When 3R-MoSe2 (-1% strain applied along the [11-20] axis) is calculated with HSE06+D3, the calculated E_g is 1.5 eV. As measured, MoSe2 (R3m) has an optical gap of 1.54 eV (nanostructure, 1 layer, photoluminescence).
When C6H8CdN10O4 [C2/c] is calculated with r2SCAN+rVV10, the elastic tensor component C44 is 7.2 GPa, the elastic tensor component C55 is 12.6 GPa, the elastic tensor component C66 is 6.3 GPa, the elastic tensor component C15 is 12.4 GPa, the elastic tensor component C25 is -0.4 GPa and the elastic tensor component C35 is -0.2 GPa.
We ran HSE06 + spin-orbit coupling on electrons in ZnSr2P2 [Cmc21] and found that its peak thermoelectric power factor per relaxation time at 300 K for a thermopower magnitude of 100 μV/K or more is 5.9 ×10¹⁰ W/(m K² s) and its peak thermoelectric power factor per relaxation time at 600 K for a thermopower magnitude of 100 μV/K or more is 16 ×10¹⁰ W/(m K² s).
We ran r²SCAN on Au3SrGe2 [C2/m] and found that its N(E_F) with SOC is 0.37 per eV per atom.